SmPu2O6 (P-3m1) / DFT (r2SCAN) / volume: 13.1 Å³/atom
HfZrO2 (P321) / DFT (r2SCAN) / volume: 12.7 Å³/atom
Cs2LiCrH6 (P-3m1) / MACE-MPA-0 (machine-learned potential) / volume: 17.0 Å³/atom
CaRhCoP2 (I-4m2) / DFT (r2SCAN) / volume: 15.0 Å³/atom
Hg4Te3S (P-4m2) / r2SCAN+rVV10 / volume: 32.3 Å³/atom
Ru0.5Ni0.5Si (P213), random alloy / DFT (r2SCAN) / volume: 12.1 Å³/atom
Ti2NbRu3 (P4/mmm) / DFT (r2SCAN) / volume: 14.8 Å³/atom
beta-Ga2O3 (C2/m) / DFT-PBEsol / volume: 10.6 Å³/atom; vs observed: volume 10.44 Å³/atom (273 K, diffraction)
BaWSe3 (Pm-3m) / r2SCAN-L / volume: 25.6 Å³/atom
NaBC (P63/mmc) / WC / volume: 9.5 Å³/atom
UNpNiOs (F-43m) / DFT (r2SCAN) / volume: 16.1 Å³/atom
Ca3Lu3As2PS3 (Cm) / DFT-PBEsol / volume: 22.2 Å³/atom
CsNaYCl5 (C2/c) / r2SCAN+rVV10 / volume: 32.3 Å³/atom
Y3AlSb4 (R3m) / WC / volume: 37.2 Å³/atom
KLiTe (P4/nmm) / DFT (r2SCAN) / volume: 30.1 Å³/atom; vs observed: volume 30.12 Å³/atom (diffraction)
TlPbCrCl6 (P312) / r2SCAN+U+rVV10 / volume: 29.7 Å³/atom